According to r²SCAN, TiTa2Ir9 (P4/mmm) has a CIE 1976 lightness of 81, an a* value of -1, a yellowness (b*) of -2 and a CIELAB chroma C* of 2.
At the r²SCAN level, a Sr dopant on a Rb site in Cu2 I3 Rb1 (Pnma, orthorhombic) (1 in 8) shows an energy of substitution of 1.31 eV.
Experimentally, Ca2 Mg1 O7 Si2 (P-421m) has an optical gap of 7.0 eV (roughly, between 10 K and room temperature, from the excitation spectra of Eu²⁺). At the HSE06 level, Ca2 Mg1 O7 Si2 (P-421m, tetragonal) shows a calculated energy band gap of 6.26 eV.
At the r²SCAN level, Au3 Ga2 Y1 (C2/m, monoclinic) shows a Ga 4p orbital occupancy per atom of 2.5 and an occupied Ga 4p band center relative to the Fermi level of -3.47 eV.
At the r²SCAN+rVV10 level, indium phosphide (100) (F-43m) on a magnesium silicon arsenide (001) (I-42d) substrate, lattice match 2 shows a distance between the closest film and substrate atoms of 2.27 angstrom.
At the r²SCAN level, Al2 B2 O7 Sr1 (R-3c, rhombohedral) shows a shortest B–O distance of 1.37 angstrom, a shortest Al–O distance of 1.68 angstrom and a shortest Sr–O distance of 2.55 angstrom.
Experiment gives undoped Ca2 O4 Sn1 (Pbam) a band gap of 5.05 eV. According to GGA-PBEsol, a P dopant on an O site (4-fold site) in Ca2 O4 Sn1 (Pbam, orthorhombic) (1 in 16) (remark: doubtful) has a calculated max. energy gap near E_F of 1.165 eV.
At the HSE06@PBE level, As1 In1 O4 (I41/a, tetragonal) (on the lattice of BiAsO4) shows a calculated energy band gap of 1.90 eV.